SrIrSi in #198 was studied in r²SCAN, where its volume equals 22.7 Å³/atom.
Within AM05, a neutral Si vacancy (site 1 of 2) in Cs3La3Si2I4 in Cc (24-atom cell, from the pure elements) (remark: doubtful: it includes the strain energy of another functional's geometry) is found to have a defect formation energy of 2.42 eV.
Within PBEsol, TiRuCN in #123 is found to have a bulk modulus of 303 GPa.
Within r²SCAN+D4, ordered PBr0.5Cl3.5 in #4 is found to have a density of 2.21 g/cm³ and an energy above competing phases of 26 meV/atom.
Within PBEsol, KBiTi2O6 in #26 is found to have a density of 6.01 g/cm³. When K0.5Bi0.5TiO3 (alloy, tetragonal, P4mm) is measured, the density is 5.77 g/cm³ (ceramic, 298 K, X-ray density, powder XRD Rietveld).
K2NaAu3Bi2 in #160 was studied in r²SCAN+rVV10, where its net moment equals 0.00 μB/atom.
Within PET-OMAD-S (machine-learned potential), Ca3PbSe4 in #221 is found to have a volume of 26.2 Å³/atom.
delafossite CuRhO2 in R-3m (temperature: 300) was studied in r²SCAN, where its lattice thermal conductivity in its best direction at 300 K by the Boltzmann equation in r2SCAN equals 79.42 W/(m K), its mean lattice thermal conductivity with one isotope of each element at 300 K by the Boltzmann equation in r2SCAN equals 81.08 W/(m K), its share of the heat-carrying phonons' scattering that is by four-phonon collisions at 300 K by the Boltzmann equation in r2SCAN equals 20 % and its free path beyond which half of the heat is carried at 300 K by the Boltzmann equation in r2SCAN equals 106.7 nm.
HfI2 in Pmn21 was studied in HSE06, where its computed band gap equals 1.03 eV.
KH2Br3 in C2/c was studied in r²SCAN+rVV10, where its density equals 3.13 g/cm³, its energy above competing phases equals 29 meV/atom and its cohesive energy equals 2.50 eV/atom.
LuY(BO3)2 in #4 was studied in PBE, where its net moment equals 0.00 μB/atom.
Ta2WN3 in P-62m was studied in MACE-MPA-0 (machine-learned potential), where its lowest optical phonon at the zone centre (negative if imaginary) equals 54.42 cm⁻¹.
Within r²SCAN, static, by perturbation theory, KClO3 phase II in R3m is found to have a powder-averaged static d of 0.66 pm/V and a largest static d for like polarisations of 1.25 pm/V.
Within r²SCAN+rVV10, P4O6 in #11 is found to have a volume of 14.9 Å³/atom. Experiment gives it a volume of 16.60 Å³/atom (diffraction).
Li2O in #225 was studied in PBEsol, where its mean lattice thermal conductivity at 300 K equals 21.23 W/(m K) and its mean lattice thermal conductivity at 300 K with a single isotope of each element equals 21.95 W/(m K).
Within HSE06, Tl3Bi3Te2Se4 in #164 is found to have a computed least direct gap of 0.50 eV.
Within PBE+D3(BJ), a nanosheet of Sb2Se3 in #62 (1-layer-thick film) is found to have a cleavage energy of 0.55 J/m2.
Within r²SCAN, hexagonal close-packed Mg is found to have a volume of 22.6 Å³/atom. Experimentally, it has a volume of 23.24 Å³/atom (diffraction).
B27-TiB was studied in PET-OMAD-S (machine-learned potential), where its shear modulus (Hill average) equals 163.3 GPa, its Young's modulus (Hill average) equals 379.0 GPa, its Poisson's ratio (Hill average) equals 0.161, its longitudinal speed of sound in a polycrystal equals 9.286 km/s, its transverse speed of sound in a polycrystal equals 5.904 km/s and its elastic Debye temperature equals 885.4 K. Experiment gives TiB (Pnma) a Young's modulus of 467 GPa (whisker) and a Debye temperature of 662 K (calorimetric, traces of TiB2, low-temperature specific heat).
Within vdW-DF-C09, a nanosheet of NiSb2Te4 in #166 (2L) is found to have a cleavage energy of 0.56 J/m2.
TaRu3 in #221 was studied in PBE, where its volume equals 14.8 Å³/atom.
SrMgBi2 in #129 was studied in r²SCAN, where its volume equals 32.2 Å³/atom.
H2CdO2 in #164 (+2% (0001) biaxial strain) was studied in GW (G0W0 from PBEsol), where its computed band gap equals 3.17 eV. When H2CdO2 (P-3m1) is measured, the band gap is 4.45 eV (nanostructure, 40 nm, optical absorption).
Within r²SCAN, Li6MgBr6Cl2 in Imm2 is found to have a volume of 21.1 Å³/atom.
Within LDA, rock salt NbC (remark: without LO-TO splitting) is found to have a top optical phonon of 553 cm-1. In experiments on it, the zone-centre TO phonon is 17 THz (zone-centre optical mode, TO and LO not distinguished).
PbHgF4 in #166 was studied in r²SCAN, where its net moment equals 0.00 μB/atom.
Within HSE06, Rb3Pd2H3 in I4/mmm is found to have a computed least direct gap of 1.76 eV.
Within r²SCAN, YBO2Se in #36 is found to have a computed band gap of 2.77 eV. Measurements on YBO2Se (Cmc21) find a band gap of 3.45 eV (optical).
cubic LiZnSb was studied in r²SCAN, where its density equals 5.05 g/cm³, its energy above competing phases equals 6 meV/atom and its cohesive energy equals 2.31 eV/atom. Experimentally, LiZnSb (GaGeLi type, P63mc) has a density of 5.222 g/cm³.
Within VASP (PBE+U), Ba–O in 30 nm of Al1Ga17In18N36 is found to have a level above the valence edge of 0.6305 eV and a barrier to electron capture of 0.257 eV.
Ti2RuAl in #225 was studied in PET-OMat-S (machine-learned potential), where its lowest optical phonon at the zone centre (negative if imaginary) equals 114.8 cm⁻¹.
Within MACE-MPA-0+D3(BJ) (machine-learned potential), CdHgSeTe in #156 is found to have a lowest optical phonon at the zone centre (negative if imaginary) of 23.74 cm⁻¹.